According to r2SCAN+rVV10, a HfSiS(001) [P4/nmm]/Nb$_{3}$Au(100) [Pm$\bar{3}$n] stack has a work of separation (WoS) of 2.38 J m-2, a minimum interfacial distance of 2.58 Å and a V$_{CPD}$ of 0.28 eV.
At the r2SCAN+rVV10 level, InSb2Se4Cl [C2/m] shows a static ε$_{r}$ of 59.0.
At the r2SCAN and r2SCAN+rVV10 level, Ag$_{2}$CdSiTe$_{2}$Se$_{2}$ [Fmm2] shows an electronic part of the relative permittivity (ε$_{el}$) of 8.33, an ε$_{0}$ − ε$_{∞}$ of 2.95, a refractive index (RI) of 2.89, a birefringence of 0.103, a reflectivity below the band gap of 0.236 and an α$_{e}$ of 38.0 Å³ per formula unit.
According to r2SCAN+rVV10, FeCu$_{2}$Al$_{4}$ [I4/mmm] has a cell volume per atom of 13.6 A^3/atom.
According to DFT (r2SCAN), cotunnite-type CaF$_{2}$ has a bulk modulus B$_{0}$ of 88 GPa. When it is measured, the bulk modulus is 74 GPa (α-PbCl2 type, high-pressure phase, zero-pressure value from equation of state, bulk material).
According to r2SCAN-L, Sn$_{4}$S$_{2}$Se$_{5}$Te [P3m1] (remark: doubtful: it includes the strain energy of another functional's geometry) has a ΔH$_{f}$ of -0.37 eV atom⁻¹.
According to DFT (r2SCAN), CuAl$_{4}$ [I4/m] has an average partial charge on copper by Bader partitioning of -0.85 e and an average partial charge on aluminum by Bader partitioning of 0.21 e.
According to DFT (r2SCAN), wurtzite GaP [P63mc] (+1.5% biaxial strain in the (10-10) plane) has a cell volume per atom of 20.7 A^3/atom. Experimentally, unstrained GaP (F-43m) has a volume of 20.24 Å³/atom (diffraction).